First-principles data

Crystal & Space group & Method & Remark & E$_f$ [eV atom⁻¹] & experiment \\
\hline
Mo$_2$PtCu & P4mm, tetragonal & r2SCAN meta-GGA & - & 0.02 & - \\
WSi$_2$C$_3$ & P3m1, trigonal & DFT (PBE) & doubtful: it includes the strain energy of another functional's geometry & 0.11 & - \\
K$_4$MgZnO$_4$ & I222, orthorhombic & HSE06 hybrid DFT & - & -1.52 & - \\
Na$_2$Au$_3$Zn$_{14}$ & R$\bar{3}$m, rhombohedral & r2SCAN meta-GGA & - & -0.14 & - \\
WOI$_4$ & I4/m, tetragonal & r²SCAN+D4 & - & -0.65 & - \\
CuZn & P2$_1$3, cubic & DFT (PBEsol) & - & -0.05 & CuZn (Pm-3m): formation enthalpy -23.9 kJ/mol \\
CuF$_3$ & R$\bar{3}$c, rhombohedral & r2SCAN meta-GGA & - & -1.65 & - \\
CsK2CrO4 & I-42m & r²SCAN+U & - & -1.97 & - \\